Computed values

Crystal  Symmetry  measured  Method  Volume per atom at 300 K (SCPH, PBEsol-corrected ML potential) [Å³/atom]  Anharmonicity score σ^A at T = 300 K from SCPH using an ML potential corrected to PBEsol
SmSF  P4/nmm  volume = 17.18 Å³/atom (diffraction)  self-consistent phonons (a learned potential corrected by PBEsol, on DFT's structure as the potential relaxed it when warm)  16.97  0.23